First-principles data

Task: estimate the HSE06 hybrid DFT result for SrGeOS2 [P212121, orthorhombic].
Answer: computed direct gap E_g^dir 4.20 eV
Experiment gives SrGeOS2 (P212121) a band gap of 3.9 eV (298 K, UV-vis diffuse reflectance).